Computed values

Within r²SCAN+rVV10, C15H8BrNS2 [P-1] is found to have an elastic tensor component C45 of -1.7 GPa, an elastic tensor component C46 of -0.2 GPa and an elastic tensor component C56 of 0.8 GPa.
Ag2InGaS4 [I-4] (temperature: 300) was studied in GGA-PBEsol, where its κ_lat,c (300 K, BTE, PBEsol) equals 1.03 W/mK.
Within r²SCAN+U+rVV10, MnFeO2(OH) [Pnma] is found to have a crystallographic density Dx of 4.59 g/cm^3 and a formation energy with respect to competing phases of 42 meV atom⁻¹.
BiIn3Te2 [I4/mmm] was studied in r²SCAN+rVV10, where its K0 equals 49 GPa.
NiZrS2 [P6_3mc] (spin-paired calculation) was studied in r²SCAN+rVV10, where its formation enthalpy equals -1.39 eV/atom.
Within r²SCAN+rVV10, AgTaCl6 [R-3] is found to have a 4d orbital population per Ag atom (occupied states) of 9.9, an occupied Ag 4d band centre relative to the VBM of -1.66 eV, a 5d orbital population per Ta atom (occupied states) of 3.3, a 3p orbital population per Cl atom (occupied states) of 5.4 and an occupied Cl 3p band centre relative to the VBM of -2.51 eV.
Within r²SCAN + SOC, p-type carriers in LaAg3Se3 [R-3] is found to have a maximum power factor per unit relaxation time (PF/τ) for Seebeck magnitudes ≥ 100 μV/K at room temperature of 7.2 ×10¹⁰ W/(m K² s).
Within r²SCAN with HSE06 band edges, a tellurium monovacancy in Cu10Te4S13 [Cm] (Wyckoff position 2a at (0.7, 0, 0.47), chemical potentials most favourable to the defect) (remark: further charges may be stable) is found to have a charge-state +2 formation energy (EF at the VB maximum) of 1.02 eV, a charge-state +1 formation energy (EF at the VB maximum) of 0.54 eV, a charge-state 0 formation energy (EF at the VB maximum) of 1.09 eV, a charge-state -1 formation energy (EF at the VB maximum) of 2.60 eV, a charge-state -2 formation energy (EF at the VB maximum) of 3.92 eV and a charge-state -3 formation energy (EF at the VB maximum) of 5.76 eV.
RuOClF [Imm2] was studied in r²SCAN+rVV10, where its energy above hull (E_hull) equals 42 meV atom⁻¹, its energy of cohesion equals 4.24 eV/atom and its crystallographic density Dx equals 4.79 g/cm^3.
Within r²SCAN, ordered TiSe1.5S1.5 [Pm] is found to have a crystallographic density Dx of 4.28 g/cm^3, a formation energy with respect to competing phases of 49 meV atom⁻¹ and an energy of cohesion of 4.26 eV/atom.
the Er3CuSnS7 (10-10) surface [P6_3] (top layer a half layer of Cu, then S) was studied in r²SCAN, where its shift of the outer Cu atoms toward the vacuum, relative to the slab midplane equals -0.79 Å.
Within r²SCAN+D3(BJ), Mo2Re2S5TeSe2 [Pm] (+1% uniaxial strain along [100]) is found to have an a-axis lattice constant of 5.643 Å, a unit-cell parameter b of 3.210 Å, a cell length c of 12.86 Å, a crystallographic density Dx of 7.203 g/cm^3, an average nearest-neighbor distance ⟨dNN⟩ of 2.424 Å and a shortest Mo nearest-neighbour distance of 2.384 Å.
Within r²SCAN + SOC, holes in Ru2B3 [P63/mmc] (remark: The undoped crystal's own electrons and holes change the coefficient by 10 μV/K or more up to 10²¹ per cm³ at 300 K, up to 10²¹ at 600 K and up to 10²¹ at 900 K, and the second set's often at heavier doping and lower temperature too. Those values hang on the overlap, and on giving electrons and holes the same relaxation time. r2SCAN can close a real gap) is found to have a S at carrier concentration 1e+21 cm⁻³ and T = 600 K of 4 μV K⁻¹.
the LaCuZn2 (021) surface [Cmcm] (top layer La, then Zn) was studied in r²SCAN, where its isotropic part of the surface stress tensor (positive for tension) equals 2.0 N/m.
chalcopyrite copper aluminum disulfide was studied in r²SCAN+D4, where its c33 equals 126 GPa, its c44 equals 52.9 GPa and its c66 equals 52.3 GPa.
NbNi2Zn [Fm-3m] was studied in r²SCAN, where its distance between the nearest niobium and nickel atoms equals 2.56 Å and its distance between the nearest nickel and zinc atoms equals 2.56 Å.
Experimentally, Ag6GeSO8 (I41/amd) has a = 7.149, c = 18.063 Å (diffraction). Within r²SCAN, Ag6GeSO8 [I4_1/amd] is found to have an a-axis lattice constant of 6.983 Å and a cell length c of 18.29 Å.
Ca5P3H [P63/mcm] was studied in r²SCAN, where its ωLO,max equals 738 cm^-1.
Within r²SCAN, Pd2Cu4Au3 [C2/m] is found to have an ε″ (interband, 0.5 eV) of 42, an ε″ (interband, 0.75 eV) of 12, an ε″ (interband, 1 eV) of 9.8, an ε″ (interband, 1.25 eV) of 14, an ε″ (interband, 1.5 eV) of 15 and an ε″ (interband, 2 eV) of 14.
CsKPtH2 [R3m] was studied in r²SCAN+rVV10, where its energy above hull (E_hull) equals 44 meV atom⁻¹, its energy of cohesion equals 2.84 eV/atom, its crystallographic density Dx equals 4.38 g/cm^3 and its formation enthalpy with spin-orbit coupling equals -0.311 eV/atom.
P-type carriers in Ba2Ca2Bi2Se [I4/mmm] was studied in r²SCAN + SOC (remark: The undoped crystal's own electrons and holes change the coefficient by 10 μV/K or more up to 10¹⁸ per cm³ at 600 K and up to 10¹⁹ at 900 K, and the second set's often at heavier doping and lower temperature too. Those values hang on the gap, and on giving electrons and holes the same relaxation time. r2SCAN usually makes a gap too narrow. HSE06 gives these bands a gap of 0.45 eV), where its S at carrier concentration 1e+18 cm⁻³ and T = 900 K equals 39 μV K⁻¹, its S at carrier concentration 1e+19 cm⁻³ and T = 900 K equals 207 μV K⁻¹, its S at carrier concentration 1e+20 cm⁻³ and T = 900 K equals 177 μV K⁻¹ and its S at carrier concentration 1e+21 cm⁻³ and T = 900 K equals 50 μV K⁻¹.
Within a study of an altermagnet's splitting in HSE06 (with r²SCAN's k-mesh correction), BaSr3Y2Os2O12 [Pn-3] (remark: from a coarse k-mesh) is found to have a HSE06 mean altermagnetic band splitting of 0.009 eV.
Th2CoSi2 [C2/m] was studied in r²SCAN, where its Th-6d N(EF) per eV per Th atom equals 0.77, its Th-5f N(EF) per eV per Th atom equals 0.20, its Co-3d N(EF) per eV per Co atom equals 0.78 and its Si-3p N(EF) per eV per Si atom equals 0.25.
Within r²SCAN with HSE06 band edges, antimony-site tungsten in Sr2ScSbO6 [P2_1/c] (remark: further charges may be stable) is found to have a zero-phonon line for hole capture in charge state 0 of 4.03 eV, a Franck–Condon shift for hole capture at charge 0 of 1.03 eV, a mean phonon energy Eph for capture of a hole by the 0 charge state of 88 meV, a lower-bound estimate of the Huang–Rhys parameter S for hole trapping in charge state 0 of 11.7, a classical barrier for nonradiative hole capture in charge state 0 of 2.19 eV and a PL band maximum ħω_max for radiative capture of a VBM hole in charge state 0 of 3.00 eV.
the TiBeSi (100) surface [Pnma] was studied in r²SCAN, where its work function Φ equals 3.98 eV.
Within r²SCAN+U, LiMnO2 [Pmmn] is found to have a shear modulus of 76 GPa and a Young modulus of 187 GPa.
Within r²SCAN+U, NiSn2F6 [C2/c] is found to have an antiferromagnetic-to-paramagnetic transition temperature of 1.9 K, a MFA critical temperature Tc of 3.1 K, a paramagnetic Curie temperature θp of -2.8 K, a magnon bandwidth W of 0.89 meV, a max. magnon speed of 0.38 km s⁻¹ and a velocity of the slowest spin waves of 0.17 km s⁻¹.
An oxygen monovacancy in calcium stannate (CaSnO3) [R-3] (defect formation energy minimized over growth conditions) was studied in r²SCAN with HSE06 band edges (remark: further charges may be stable), where its formation energy with the Fermi level at midgap equals 1.17 eV.
PdF2-type cobalt(II) fluoride was studied in r²SCAN+U, where its principal EFG component Vzz at the Co site equals 8.51 ×10²¹ V/m², its electric field gradient asymmetry η at the cobalt nucleus equals 0.04, its Co quadrupolar coupling constant CQ (absolute value) equals 86.4 MHz, its frequency of the uppermost Co NQR line equals 18.5 MHz, its principal EFG component Vzz at the F site equals -8.02 ×10²¹ V/m² and its electric field gradient asymmetry η at the fluorine nucleus equals 0.02.
Within r²SCAN+rVV10, Sc2SnTe4 [C2/m] is found to have a cell volume per atom of 31.8 Å³/atom.
Ag3TlZrS4 [P-43m] was studied in HSE, where its computed smallest direct gap equals 3.500 eV, its Voigt–Reuss–Hill shear modulus equals 7.69 GPa, its VRH-averaged elastic modulus E equals 21.38 GPa, its c11 equals 55.33 GPa, its c12 equals 21.26 GPa and its c44 equals 4.22 GPa.
Within r²SCAN, LaFe2CAs [Cmcm] is found to have a cell volume per atom of 15.8 Å³/atom.